Simulation summary

r²SCAN run on YZnIn (space group P-6m2) finished: E_form = -0.5 eV atom⁻¹
r²SCAN run on MoPt5 (space group C2/m) finished: E_form = -0.2 eV atom⁻¹
r²SCAN+D3(BJ) run on monoclinic Li₆YLuP₄ (space group C2/m, no. 12) finished: E_form = -1.2 eV atom⁻¹
r²SCAN run on orthorhombic Au₄In₃Si (space group Pmm2, no. 25) finished: E_form = -0.1 eV atom⁻¹
r²SCAN+rVV10 run on triclinic C₁₈H₁₀BrFNNiS₁₀ (space group P1, no. 1) finished: E_form = 0.0 eV atom⁻¹
PET-OMat-S (machine-learned potential) run on orthorhombic RhGaS (space group Pmn2₁, no. 31) finished: E_form = -0.5 eV atom⁻¹
PBEsol run on rhombohedral Rb₄SSe (space group R3̄m, no. 166) finished: E_form = -1.0 eV atom⁻¹
SevenNet-0 (machine-learned potential) run on monoclinic NbNi₃ (space group P2₁/m, no. 11) finished: E_form = -0.3 eV atom⁻¹ [observed: NbNi3 (Pmmn): formation enthalpy = -127.2 kJ/mol (powder, calorimetry)]
PBEsol run on tetragonal MoSn₃ (space group P4₂/mnm, no. 136) finished: E_form = 0.0 eV atom⁻¹
RPA@r²SCAN run on scheelite-type YAsO₄ finished: E_form = -2.7 eV atom⁻¹
r²SCAN run on monoclinic LaNi₃P₂ (space group C2/m, no. 12) finished: E_form = -0.9 eV atom⁻¹
r²SCAN run on orthorhombic La₅ScZn₆ (space group Immm, no. 71) finished: E_form = -0.3 eV atom⁻¹